Simulation summary

crystal  space group  method  result  measured
cubic CdTe  -  r2SCAN+rVV10  volume at 300 K 34.81 Å³/atom; density at 300 K 5.72 g/cm³; static bulk modulus 43 GPa; bulk modulus at 0 K 42 GPa; bulk modulus at 300 K 42 GPa; heat capacity at constant pressure at 300 K 48.8 J/(mol K)  volume 34.01 Å³/atom (diffraction), density 5.9 g/cm³ (298 K), bulk modulus 42 GPa (zincblende), heat capacity 49.2 J/(mol K) (cubic, 300 K)
löllingite (FeAs2)  -  r2SCAN  volume at 300 K 15.13 Å³/atom; density at 300 K 7.53 g/cm³; static bulk modulus 148 GPa; bulk modulus at 0 K 146 GPa; bulk modulus at 300 K 143 GPa; heat capacity at constant pressure at 300 K 68.1 J/(mol K)  volume 15.24 Å³/atom (diffraction), density 7.477 g/cm³ (loellingite, X-ray density), heat capacity 17.8 cal/(mol K) (single crystal, 283 to 373 K, constant value given for the temperature range)
Zr3AlN  No. 63  r2SCAN  volume at 300 K 17.63 Å³/atom; density at 300 K 5.93 g/cm³; static bulk modulus 144 GPa; bulk modulus at 0 K 142 GPa; bulk modulus at 300 K 140 GPa; heat capacity at constant pressure at 300 K 111.5 J/(mol K)  -
Nb5N6  No. 193  r2SCAN  volume at 300 K 11.22 Å³/atom; density at 300 K 7.38 g/cm³; static bulk modulus 287 GPa; bulk modulus at 0 K 281 GPa; bulk modulus at 300 K 278 GPa; heat capacity at constant pressure at 300 K 207 J/(mol K)  volume 11.02 Å³/atom (diffraction)
Ta5Ni4P4  No. 87  r2SCAN  volume at 300 K 13.29 Å³/atom; density at 300 K 12.14 g/cm³; static bulk modulus 241 GPa; bulk modulus at 0 K 237 GPa; bulk modulus at 300 K 232 GPa; heat capacity at constant pressure at 300 K 296 J/(mol K)  -
6H-ZnS  -  r2SCAN  volume at 300 K 19.74 Å³/atom; density at 300 K 4.10 g/cm³; static bulk modulus 78 GPa; bulk modulus at 0 K 77 GPa; bulk modulus at 300 K 76 GPa; heat capacity at constant pressure at 300 K 45.4 J/(mol K)  density 4.099 g/cm³ (6H); ZnS (8-layer polytype, P63mc): volume 19.71 Å³/atom (diffraction); ZnS (cubic, F-43m): bulk modulus 77.1 GPa; ZnS (sphalerite, F-43m): heat capacity 45.8 J/(mol K) (298 K)
Ta2Se  No. 129  r2SCAN+rVV10  volume at 300 K 19.05 Å³/atom; density at 300 K 12.81 g/cm³; static bulk modulus 64 GPa; heat capacity at constant pressure at 300 K 73.5 J/(mol K); specific heat at 300 K 0.167 J/(g K); electrons part of heat capacity 1.2 J/(mol K)  volume 18.67 Å³/atom (diffraction)
Cr2(CN2)3  No. 167  r2SCAN  volume at 300 K 11.19 Å³/atom; density at 300 K 3.02 g/cm³; static bulk modulus 90 GPa; bulk modulus at 0 K 88 GPa; bulk modulus at 300 K 88 GPa; heat capacity at constant pressure at 300 K 169 J/(mol K)  -